Computed values

Within r2SCAN, Na4Y3BiO8 [R-3m] is found to have an avg. Bader vol. (Na) of 8.5 Å³, an avg. Bader vol. (Y) of 12.5 Å³, an avg. Bader vol. (Bi) of 18.1 Å³ and an avg. Bader vol. (O) of 16.9 Å³.
TaRu3Si2 [P4/mmm] was studied in PBEsol, where its compression modulus equals 276 GPa.
Y15Si9C [P6_3mc] was studied in r2SCAN, where its B equals 71.2 GPa.
Within vdW-DF-cx, W3Se3S2Te [Cm] is found to have a harmonic mean of the directional hole effective masses of 0.876 mₑ.
the C2/m Y2Si2O7(110)/P4/nmm LaCuOS(001) interface was studied in r2SCAN+rVV10, where its W_sep equals 1.02 J/m², its shortest distance across the interface equals 1.98 Å and its interfacial dipole energy equals 0.0794 eV.
L10 CoPt [P4/mmm] (+2% uniaxial strain along [001]) was studied in PBEsol, where its lowest Γ-point phonon frequency excluding acoustic modes (imaginary reported as negative) equals 154.8 1/cm.
Within r2SCAN, CaCeFeN3 [P21/m] is found to have a b-axis hole mass mh,b of 4.2 mₑ, a hole mass 7° off [101] of 5.0 mₑ and a hole mass 11° off [10−1] of 46 mₑ.
CaSn5O11 [Cmcm] was studied in HSE06, where its calculated lowest direct bandgap equals 2.76 eV and its calculated E_gap with SO coupling equals 2.29 eV.
PdPtAgAu [R3m] was studied in r2SCAN, where its density of states at the Fermi level with spin-orbit coupling equals 0.66 per eV per atom.
Within r2SCAN+U, MgMnF6 [R-3] is found to have a formation energy of -3.05 eV atom⁻¹.
Within r2SCAN, Sc3Ge7 [Cmmm] is found to have a temperature coefficient of resistivity at 300 K of 0.36 % per K, a specific electrical resistance at 77 K of 4.8 uOhm cm, a 8 nm wire resistivity at 300 K along the best of three axes of 36 uOhm cm, an electronic mean free path λ at T = 300 K weighted by contribution to the current of 6.2 nm, a transport relaxation time τtr (Drude model, 300 K) of 7.7 fs and a carrier thermal conductivity at 300 K according to the Wiedemann–Franz law of 25 W/m·K.
CrTi2F9 [C2] was studied in r2SCAN+U and HSE06, where its static dielectric constant κ equals 5.8.
BiSbOS2 [Ima2] was studied in PBEsol, where its lowest Γ-point phonon frequency excluding acoustic modes (imaginary reported as negative) equals -114.0 1/cm.
Within r2SCAN, V12RhSi3 [Pmmm] is found to have a V/N of 12.9 Å3/atom.
Within r2SCAN, Ca3ZnGe3 [C2/m] is found to have a density of states at the Fermi energy of 0.21 per eV per atom.
Within r2SCAN, Sc2MgSi2(201) surface [P4/mbm] (Si termination above Sc) is found to have an electron work function of 3.96 eV.
Sc4SiC2Bi [P-6m2] was studied in r2SCAN, where its unscreened Drude ħω_p equals 4.69 eV, its lowest principal unscreened plasma frequency equals 1.21 eV, its lowest plasmon energy equals 14.07 eV, its solar absorptance at zero transmittance equals 47 %, its visible light transmittance of a 10 nm film equals 32 % and its spectral extent of optical hyperbolicity equals 0.52 eV.
Experimentally, NaNiF3 (orthorhombic, Pnma) has a Curie-Weiss temperature of -280 K. Within r2SCAN+U, sodium nickel fluoride [Cmcm] is found to have a T_MFA of 40 K and a TCW of -19 K.
CaLa2Ni8Pt [R-3m] was studied in r2SCAN, where its ρλ figure of merit along the worst transport axis equals 27.0 ×10⁻¹⁶ Ω m² and its current spin polarization equals -14 %.
Conduction-band electrons in orthorhombic-II hafnia was studied in HSE06 with spin–orbit coupling, where its maximum power factor per unit relaxation time (PF/τ) at 300 K equals 4.4 ×10¹⁰ W/(m K² s), its maximum power factor per unit relaxation time (PF/τ) at 600 K equals 12 ×10¹⁰ W/(m K² s) and its maximum power factor per unit relaxation time (PF/τ) at 900 K equals 20 ×10¹⁰ W/(m K² s).
SiTeSe [C2/m] was studied in r2SCAN+rVV10 (remark: elastically unstable), where its D_calc equals 4.41 g/cc.
CaIn4Sb2 [C2/m] was studied in PBEsol, where its V/N equals 26.2 Å3/atom.
Sc5HfN6 [C2/m] was studied in r2SCAN, where its compression modulus equals 225 GPa.
MnOF [C2/m] (600 K) was studied in r2SCAN+U, where its κ-weighted median phonon group velocity for transport along the least conductive direction equals 2.0 km s⁻¹ and its median phonon scattering time for heat-carrying modes in the direction of poorest heat conduction equals 2.0 ps.
Experimentally, CaZrSi2O7 (C2) has a volume of 12.38 Å³/atom (diffraction). Within PBEsol, gittinsite (CaZrSi2O7) is found to have a V/N of 12.4 Å3/atom.
Hf2ZrS2Se4 [C2/m] (-2% equibiaxial strain in (001)) was studied in r2SCAN+D3(BJ), where its distance from hafnium to the furthest atom in its first coordination sphere equals 2.663 Å and its strain component in the direction normal to (001) equals 1.375 %.
Within r2SCAN, Ir2NbAl [P4/mmm] is found to have a superconducting pairing gap of 0.24 meV, a superconducting gap spread of 170 %, a London length λL of 36 nm, a SC coherence length (ξ) of 440 nm, a phonon-enhanced Sommerfeld coefficient of 6.1 mJ/(K² mol of formula units) and a density of states at the Fermi level for both spins of 0.42 per eV per atom.
Experiment gives TlInS2 (C2/c) a band gap of 2.2 eV (indirect). thallium indium disulfide-III was studied in HSE06, where its calculated band gap Eg equals 0.97 eV.
3R-tantalum diselenide was studied in HISS, where its density of states N(E) averaged over approximately EF ± 0.2 eV equals 0.629 states/eV per atom and its average vF equals 3.373 10⁵ m/s.
TmCrB4 [Pbam] (no spin) was studied in r2SCAN, where its formation energy equals -0.71 eV atom⁻¹.
SrSe3 [P2_1] was studied in HSE06, where its calculated lowest direct bandgap equals 1.87 eV and its calculated E_gap with SO coupling equals 1.54 eV.
Within r2SCAN+rVV10, BaMgCdAs2 [P3m1] is found to have a Ba 5p electron count per atom (filled states) of 6.0, a mean energy of the filled barium 5p states measured from the valence band edge of -13.19 eV, a Cd 4d electron count per atom (filled states) of 10, a mean energy of the filled cadmium 4d states measured from the valence band edge of -8.55 eV, an As 4s electron count per atom (filled states) of 1.8 and a mean energy of the filled arsenic 4s states measured from the valence band edge of -10.09 eV.